Calculated properties

SrP [C2/m, no. 12] was studied in DFT (r2SCAN), where its electronic density of states near the Fermi level (within about 0.2 eV) equals 0.052 states/eV per atom.
CdAl4P4Se [Cm, no. 8] was studied in r2SCANh, where its theoretical lowest direct bandgap equals 3.14 eV, its theoretical energy gap including spin-orbit interaction equals 2.61 eV, its volumetric mass density equals 3.23 g/cm³ and its decomposition energy (negative if stable) equals 30 meV/atom.
ScAlO3 perovskite was studied in hybrid DFT (HSE06), where its theoretical E_g equals 6.6 eV.
LuNi4Cd [F-43m, no. 216] was studied in DFT (r2SCAN), where its elastic constant C11 equals 237 GPa, its elastic constant C12 equals 113 GPa and its elastic constant C44 equals 81.5 GPa.
Within r2SCAN with HSE06's shift, melt-quenched amorphous Ge34As30Te22Se14 (remark: a learned potential made the glass; this method failed a lab check: Tauc gap, between like materials) is found to have a theoretical Tauc band gap of 0.563 eV.
YbGa2 [P6/mmm, no. 191] was studied in DFT (r2SCAN), where its position of the reflectivity dip equals 710 nm and its R at the reflectance dip equals 45 %.
Within rev-vdW-DF2, the neutral Be vacancy (V_Be) (12-fold site) in Be17Ta2 [R-3m, no. 166] (38-atom cell, Ta-rich) (remark: doubtful: it includes the strain energy of another functional's geometry) is found to have an energy of formation of 1.5 eV.
Within DFT (r2SCAN), Nb4Pt5Sn5 [I-4, no. 82] is found to have a formation energy per atom of -0.6 eV atom⁻¹.
Ir2FeAl [P4/mmm, no. 123] was studied in DFT (r2SCAN), where its absorption cross section per unit volume of a small sphere in water from 400 to 700 nm equals 9.6 μm²/μm³ and its absorption cross section per unit volume of a small sphere in water from 700 to 1350 nm equals 3.2 μm²/μm³.
ThOS [P4/nmm, no. 129] was studied in hybrid DFT (HSE06), where its theoretical E_g equals 2.0 eV. As measured, it has a band gap of 2.22 eV (single crystal, single-crystal optical absorption).
Within DFT (r2SCAN), NbGaSb [P4/nmm, no. 129] is found to have a mean Bader charge on niobium atoms of 0.90 e, a mean Bader charge on gallium atoms of -0.32 e and a mean Bader charge on antimony atoms of -0.58 e.
Mg2CrMoN4 [P-3m1] (2 + 2 superlattice) was studied in DFT-PBEsol, where its electronic density of states near the Fermi level (within about 0.4 eV) equals 0.089 states/eV per atom.
Ti3IrAl2C [Fd-3m, no. 227] was studied in DFT (r2SCAN), where its d_NN(Ti–C) equals 2.17 Å and its d_NN(Ir–Al) equals 2.51 Å.
Within r2SCAN+SOC, Sr3AgF7 [Cmcm] is found to have a spin-orbit-induced spin splitting in the valence band of 0.00 meV, a valence-band spin-splitting constant of 0.00 eV Å, a conduction-electron spin splitting of 0.00 meV and a conduction-band spin-splitting constant α of 0.00 eV Å.
SnVF5 [Immm] was studied in r2SCAN+U, where its theoretical E_g equals 1.8 eV.
Within hybrid DFT (HSE06), the (01-18) face of Ba2Mg(BO3)2 [R-3m, no. 166] (terminated by 2 O, with B beneath, from the bulk band edges) is found to have a surface electron affinity of -1.1 eV.